* MgSr$_2$Ge$_2$O$_7$ melilite: HSE06 calculated band gap E$_g$ 5.50 eV
* SiS$_2$O$_8$ [Pnnm, No. 58], start: r²SCAN: GW (G₀W₀@r²SCAN) calculated band gap E$_g$ 8.27 eV
* Mn$_2$NiSe$_3$ [P2$_1$/m, No. 11]: r²SCAN+rVV10 calculated band gap E$_g$ 0.00 eV
* Ti$_4$TaS$_7$Se$_3$ [P3m1, No. 156]: vdW-DF calculated band gap E$_g$ 0.00 eV
* tetragonal YOF [P4/nmm], on the lattice of PuOF: HSE06 calculated band gap E$_g$ 6.25 eV; vs measured: unstrained YOF (R-3m): band gap = 7.2 eV (powder)
* BeKAs [Pnma, No. 62]: HSE06 calculated band gap E$_g$ 2.29 eV
* Pb$_2$BeMgP$_4$ [I$\bar{4}$, No. 82]: HSE06 calculated band gap E$_g$ 0.87 eV
* AuPtSr$_2$N [P4/mmm, No. 123]: HSE06 calculated band gap E$_g$ 0.00 eV